Q: What does DFT-PBEsol give for In3AlP3Bi [R3m] (remark: without LO-TO splitting)?
A: The highest Γ-point phonon frequency is 369 cm-1.

Q: What does DFT-PBEsol give for ordered MgS0.5Te0.5 [P3m1] (remark: without LO-TO splitting)?
A: The highest Γ-point phonon frequency is 344 cm-1.

Task: estimate the DFT-r2SCAN result for MgCa2BaSi2O8 [P-3] (remark: without LO-TO splitting).
Answer: highest Γ-point phonon frequency 1006 cm-1

Task: estimate the DFT-PBEsol result for MoMgTeO6 [P312] (remark: without LO-TO splitting).
Answer: highest Γ-point phonon frequency 706 cm-1

Q: What does DFT-HSE06 give for Al2Ni5La [I4/mmm] (remark: without LO-TO splitting)?
A: The highest Γ-point phonon frequency is 382 cm-1.

In experiments on unstrained In2S3 (tetragonal defect spinel, I41/amd), the highest zone-centre phonon is 367 cm⁻¹ (Raman scattering).
Task: estimate the DFT-r2SCAN result for In2S3 [R-3c] (biaxially strained by +1% in the (10-10) plane, cell otherwise fixed) (remark: without LO-TO splitting).
Answer: highest Γ-point phonon frequency 329 cm-1

Q: What does DFT-r2SCAN give for V2Li5N5 [C2/m] (remark: has imaginary modes; without LO-TO splitting)?
A: The highest Γ-point phonon frequency is 972 cm-1.

Task: estimate the DFT-r2SCAN result for Zn3PdAg [C2/c] (at 5 GPa) (remark: without LO-TO splitting).
Answer: highest Γ-point phonon frequency 226 cm-1

Task: estimate the r2SCAN+rVV10 result for SrAgBiS3 [P21/m] (remark: without LO-TO splitting).
Answer: highest Γ-point phonon frequency 270 cm-1

Task: estimate the PET-OMat-S (machine-learned potential) result for In3Cu2Co [P-3m1] (remark: without LO-TO splitting).
Answer: highest Γ-point phonon frequency 165 cm-1

Q: What does r2SCAN+U give for FeNiMg30O32 [P4/mmm] (remark: without LO-TO splitting)?
A: The highest Γ-point phonon frequency is 633 cm-1.

Measurements on IrLi2O3 (C2/m) find a highest zone-centre phonon of 640 cm⁻¹ (powder, micro-Raman).
Task: estimate the RPBE result for honeycomb IrLi2O3 (remark: without LO-TO splitting).
Answer: highest Γ-point phonon frequency 634 cm-1

Q: What does HSE06+D3(BJ) give for C4H4N8O2 [P21/c] (at 1.5 GPa) (remark: without LO-TO splitting)?
A: The highest Γ-point phonon frequency is 3424 cm-1.

Q: What does WC give for Sn2AuAg [P4/mmm] (remark: without LO-TO splitting)?
A: The highest Γ-point phonon frequency is 114 cm-1.

Task: estimate the rVV10 result for ZrV2S5Te [P3m1] (cell parameters taken from V2MoS5Te) (remark: without LO-TO splitting).
Answer: highest Γ-point phonon frequency 397 cm-1

Task: estimate the DFT-PBEsol result for B4P2AsSb [P-4m2] (remark: without LO-TO splitting).
Answer: highest Γ-point phonon frequency 744 cm-1